First-principles data

compound, symmetry, case, method, remark, theoretical electronic band gap [eV], measured
KLiTe, "P4/nmm, no. 129", -, SCAN, -, 3.0, -
ordered Mg0.5Zn0.5O, "I-42d, no. 122", -, DFT-PBEsol, -, 1.9, "Mg0.5Zn0.5O (alloy): band gap 4.5 eV (film, metastable solid solution)"
HgAs2O6, "P-31m, no. 162", -, DFT-HSE06, -, 2.7, -
Cu3Sb, Fm-3m, -, DFT-PBEsol, -, 0.0, -
ZnTe, F-43m, -, DFT-PBEsol, -, 1.2, band gap 2.39 eV (2 K)
ordered Mg0.2Cd0.8S, "I-4, no. 82", -, HSEsol, -, 2.5, -
dilithium cuprate(010), "Immm, no. 71", film 3.7 angstroms in thickness, DFT-PBE, doubtful, 0.4, -
RbZn4Sb3, "P4/mmm, no. 123", -, DFT-HSE06, -, 0.0, -
Cd2WMoO8, "P2, no. 3", +1.2% [001] uniaxial strain, DFT-HSE06, -, 3.9, -
CaCd2P2, "P-3m1, no. 164", -, HSE06@PBE, -, 1.7, "band gap 1.58 eV (powder, photoluminescence)"
Rb2AgSbCl6, Fm-3m, -, DFT-HSE06, -, 2.1, -
NaCl-type sodium bromide, -, "under uniaxial strain of +2% in the [001] direction, other dimensions fixed", GW (G₀W₀@LDA), -, 6.5, "unstrained NaBr (NaCl structure, Fm-3m): band gap 7.5 eV (approximate value)"